Computed values

With DFT-r2SCAN, we obtain for NdBi$_{2}$O$_{4}$Cl (P4/mmm) a mean polar LO phonon energy of 45 meV.
With DFT-r2SCAN, we obtain for Zr$_{2}$Ni$_{6}$Si (C2/m) an elastic modulus c$_{44}$ of 62.0 GPa, an elastic modulus c$_{55}$ of 88.6 GPa, an elastic modulus c$_{66}$ of 80.0 GPa, an elastic modulus c$_{15}$ of -12.9 GPa, an elastic modulus c$_{25}$ of 29.1 GPa and an elastic modulus c$_{35}$ of -7.9 GPa.
In experiments on BeO (P63mc), the cohesive energy is 280.55 kcal/mol (single crystal, atomization enthalpy at 298.15 K). In experiments on BeO (alpha, P63mc), the density is 3.03 g/cm³ (300 K). Calculations on zinc-blende BeO with DFT-r2SCAN yield a formation energy relative to the convex hull of 7 meV atom⁻¹, a cohesive energy of 6.29 eV per atom and a ρ of 3.04 g/cc.
Calculations on Ge$_{2}$Sn$_{2}$S$_{3}$Se (R3m) (+3.38% shear strain between [1-100] and [0001]) with DFT-PBEsol yield a lowest zone-center optical phonon frequency (negative if imaginary) of 33.40 cm-1.
With r²SCAN+rVV10, we obtain for Tl2MnSnTe4 (I-42m) a 1D u$_{rms}$(Tl) at 0 K of 0.051 Å, a 1D u$_{rms}$(Mn) at 0 K of 0.055 Å, a 1D u$_{rms}$(Sn) at 0 K of 0.042 Å and a 1D u$_{rms}$(Te) at 0 K of 0.044 Å.
With DFT-PBEsol, we obtain for Na$_{4}$ZnAs$_{2}$ (R$\bar{3}$m) (-2.4% biaxial strain in the (0001) plane) an energy difference ΔE with respect to the unstrained lattice of 5.356 meV atom⁻¹ and a mean in-plane stress (negative in compression) of -1.411 GPa.
With DFT-r2SCAN, we obtain for Ti3C2Bi (P63/mmc) an abs. cross section per particle volume (small sphere in water, 400–700 nm) of 15 μm²/μm³ and an abs. cross section per particle volume (small sphere in water, 700–1350 nm) of 5.9 μm²/μm³.
With DFT-r2SCAN, we obtain for MoIr (P4/mmm) a color coordinate L* of 83, a redness (a*) of -1, a CIELAB b* of 0.00 and a chroma (C*$_{ab}$) of 1.
Calculations on La$_{2}$InO$_{2}$ (I4/mmm) with DFT-r2SCAN (remark: without LO-TO splitting) yield a highest Γ-point phonon frequency of 416 cm-1.
With r²SCAN+rVV10, we obtain for glassy 59.5Bi$_{2}$O$_{3}$-27.6SiO$_{2}$-12.9Nb$_{2}$O$_{5}$ (mol%) (remark: a learned potential made the glass) a mass density of 7.14 g/cc.
With HSE06 + spin-orbit coupling, we obtain for Ca$_{4}$Te$_{2}$SeS (P2/m) an intrinsic electrical conductivity divided by the relaxation time at 900 K of 3.2e-05 ×10¹⁸ per Ω m s.
Calculations on double perovskite Ba$_{2}$LuTaO$_{6}$ with r²SCAN shifted to the HSE06 gap yield a refractive index n (λ → ∞) of 2.03, an optical permittivity ε$_{opt}$ of 4.10, a real part of the complex refractive index at 589 nm of 2.07, a V-number of 37, a threshold energy for direct absorption of 1 per micrometer of 5.05 eV and a calculated absorption onset energy minus bandgap of 0.00 eV.
With DFT-PBEsol, we obtain for the point defect $\mathrm{Hf_{Mg}}$ in ilmenite MgTiO$_{3}$ (1 in 8) a M$_{tot}$ per cell of 1.999 μB and a largest atomic spin magnetic moment of 0.232 μB.
Calculations on the tetragonal In(110)/rhombohedral MgCO$_{3}$(10$\bar{1}$4) interface with r²SCAN+rVV10 (remark: this method failed a lab check: work of separation) yield an interfacial work of separation of 0.278 J/m².
Calculations on RbPSe3 (Immm) (on the lattice of RbPS3) with DFT (LDA) yield a calculated band gap of 0.3 eV.
Calculations on ZrInSn(010) (Cmcm) with DFT-r2SCAN yield a surface energy σ of 1.0 J/m².
With r²SCAN+U, we obtain for NiFeGaO4 (Imma) a r.m.s. amplitude of vibration of gallium parallel to the a axis at 298 K of 0.066 Å, an rms displacement of Ga along the b axis at 298 K of 0.058 Å, a root mean square atomic displacement (Ga, ∥ c, 298 K) of 0.061 Å, a r.m.s. amplitude of vibration of oxygen parallel to the a axis at 298 K of 0.070 Å, an rms displacement of O along the b axis at 298 K of 0.068 Å and a root mean square atomic displacement (O, ∥ c, 298 K) of 0.068 Å.
With DFT-PBEsol, we obtain for Sc$_{3}$Au$_{2}$Sn$_{3}$ (P$\bar{6}$2m) an average volume per atom of 21 Å³/atom.
With DFT-r2SCAN, we obtain for ThAgSn$_{2}$(001) (I4/mmm) a surface energy σ of 1.0 J/m².
As measured, NbS2 (R3m) has a bulk modulus of 57 GPa (3-layer polytype, powder X-ray diffraction in a diamond anvil cell to 14 GPa). Calculations on 3R-NbS2 (R3m) with r²SCAN+rVV10 yield a bulk modulus B of 51 GPa.
Calculations on Ag₂TiI₆O₁₈ (R3̄) with DFT-r2SCAN yield a per-atom electron population of the occupied Ag(4d) states of 9.9, a mean energy of the filled silver 4d states measured from the valence band edge of -0.58 eV, a per-atom electron population of the occupied Ti(3d) states of 1.9, a mean energy of the filled titanium 3d states measured from the valence band edge of -3.79 eV, a per-atom electron population of the occupied I(5p) states of 2.2 and a mean energy of the filled iodine 5p states measured from the valence band edge of -5.49 eV.
Calculations on A15 V$_{3}$Pt (-1.5% uniaxial strain along [110]) with DFT-PBEsol (remark: without LO-TO splitting) yield a highest Γ-point phonon frequency of 299 cm-1.
Calculations on CaMgB14 (Imma) with r²SCAN shifted to the HSE06 gap yield a refractive index n (λ → ∞) of 2.93, an optical permittivity ε$_{opt}$ of 8.56, a real part of the complex refractive index at 589 nm of 3.14, a birefringence in the long-wavelength limit of 0.143, an optical anisotropy Δn (589 nm) of 0.183 and a threshold energy for direct absorption of 1 per micrometer of 2.73 eV.
With DFT-HSE06, we obtain for Sr on Y's site in amorphous Y2O3 (mean over sites) (remark: this method failed its lab check; a learned potential made the glass) a (−1/0) CTL above the VBM of 1.02 eV and a (−1/0) CTL below the CBM of 4.17 eV.